Simulation summary

formula & space group & case & experiment & functional & mean atomic volume [Å3/atom] \\
\hline
theta-tantalum nitride & No. 187 & +1.5% axial strain in the [11̄00] direction & unstrained TaN (P-6m2): volume 10.78 Å³/atom (diffraction) & PBE & 11.0 \\
RuIrAgMo & No. 156 & - & - & PBEsol & 14.8 \\
CaAg₄Sb₂ & No. 166 & - & - & r2SCAN & 22.3 \\
LuAuO₂ & No. 166 & - & - & r²SCANh & 15.6 \\
AgZn & Fd-3m & - & AgZn (Pm-3m): volume 15.72 Å³/atom (diffraction) & r2SCAN & 15.8 \\
GaAl₂As₃ & No. 156 & - & - & PBE & 23.7 \\
CuPa₂O₆ & No. 14 & - & - & r2SCAN & 12.5 \\
AgFeCl₆ & No. 2 & - & - & r²SCAN+rVV10 & 23.5 \\
CaCe₂Os₃Si₃ & No. 129 & - & - & r2SCAN & 20.4 \\
Na3Ir4Sb4 & I-43m & - & - & PBE & 23.5 \\
LiPtAs & No. 216 & - & - & r2SCAN & 16.6 \\
lithium barium fluoride & No. 221 & - & - & rev-vdW-DF2 & 12.8 \\
Rb₂SeBr₆ & No. 225 & - & - & r²SCAN+rVV10 & 31.9 \\
SnCl₃ & No. 159 & - & - & r²SCAN+rVV10 & 28.7 \\
hcp lutetium & - & - & volume 29.50 Å³/atom (diffraction) & PET-OMAD-S (machine-learned potential) & 27.0 \\
Cs₂FeO(PO₄) & No. 40 & - & - & r²SCAN+U & 19.8 \\
Rb₃PSe₄ & No. 217 & - & - & r²SCAN+rVV10 & 33.5 \\
MoRu & No. 187 & - & - & PET-MAD-S 1.6 (machine-learned potential) & 14.6 \\
Pd₃AgCu₂Sn₂ & No. 6 & (001)-plane biaxial strain: +0.8% & - & MACE-MPA-0 (machine-learned potential) & 16.4 \\
AlB2-type yttrium disilicide & - & - & volume 17.53 Å³/atom (diffraction) & LDA & 18.0 \\
B3 zinc oxide & - & -2% axial strain in the [001] direction & unstrained ZnO (P63mc): volume 11.90 Å³/atom (293 K, diffraction) & PBE+D3(BJ) & 12.1 \\
silver gallium telluride & No. 122 & - & volume 29.51 Å³/atom (diffraction) & PET-OMAD-S (machine-learned potential) & 30.0 \\
CsMnCl₄ & No. 63 & - & - & r²SCAN+U+rVV10 & 29.7 \\
ordered Ga₀.₅Al₀.₅As & No. 156 & under 8 GPa pressure & - & r2SCAN & 20.9 \\
Na₂AlBS₄ & No. 82 & - & - & r²SCAN+rVV10 & 19.2 \\
YBi₃Fe₄O₁₂ & No. 6 & - & - & r²SCAN+U & 11.8 \\
fcc gold & - & - & volume 16.96 Å³/atom (diffraction) & EAM (force field) & 17.0 \\
ordered ZrTe₂.₅S₀.₅ & No. 6 & - & - & r²SCAN+D4 & 29.0 \\
Ba₂TiSnO₆ & No. 123 & under 5 GPa pressure & - & PBEsol & 13.0 \\
Cs₃BiSbBr₉ & No. 156 & -2.4% axial strain in the [11̄00] direction & - & PBE & 41.1 \\
cubic rhenium trioxide & - & (111)-plane biaxial strain: -1% & unstrained ReO3 (Pm-3m): volume 13.02 Å³/atom (diffraction) & LDA & 12.9 \\
lithium superoxide & No. 166 & - & LiO2 (Fm-3m): volume 8.59 Å³/atom (diffraction) & r2SCAN & 9.0 \\